DFT results

r²SCAN run on Ag1 K2 Nb1 O4 (Amm2, orthorhombic) finished: electronic permittivity = 4.48, lowest optical vibration at Γ = 89 cm⁻¹, highest vibration at Γ, with the longitudinal shift = 795 cm⁻¹, mean frequency of the polar vibrations = 156 cm⁻¹
r²SCAN run on Ru2OsBe (P4/mmm) finished: net magnetic moment = 0.00 μB per atom
PBEsol run on wurtzite carborundum, at 2 GPa (remark: without LO-TO splitting) finished: highest zone-center phonon frequency = 837 cm⁻¹ [observed: SiC (3-layer polytype, F-43m) at ambient pressure: highest zone-centre phonon = 795 cm⁻¹ (Raman)]
r²SCAN run on merenskyite (palladium ditelluride), at 3 GPa finished: volume = 23.9 Å³ per atom [observed: PdTe2 (P-3m1) at ambient pressure: volume = 23.90 Å³/atom (113 K, diffraction)]
r²SCAN run on Au1 La1 Sn1 (P6₃/mmc, hexagonal) finished: bulk modulus = 74 GPa
r²SCAN run on Pd2CdZn (P4/mmm) finished: formation energy = -0.53 eV per atom
vdW-DF-cx run on CdCl2-type CoCl2 (R-3m), sheet, 1 layer finished: cleavage energy = 0.29 J/m²
r²SCAN+rVV10 run on Cr2 O8 Rb1 Tl1 (C2/m, monoclinic) finished: density = 4.41 g/cm³, energy above competing phases = 1 meV/atom, cohesive energy = 4.51 eV/atom
PET-OMAD-S (machine-learned potential) run on rock-salt barium monotelluride (remark: without LO-TO splitting) finished: highest zone-center phonon frequency = 96 cm⁻¹
r²SCAN, for the best-conducting or the mean polarisation run on Li7Zn5Ge3 (P-43m) finished: energy of the lowest plasmon for the best-conducting or the mean polarisation = 2.11 eV
PBE run on In1 Te2 Y1 (R3̄m, rhombohedral) finished: density = 5.55 g/cm³, energy above competing phases = -7 meV/atom, cohesive energy = 3.83 eV/atom
r²SCAN run on V5Pt3N (P63/mcm) finished: net magnetic moment = 0.00 μB per atom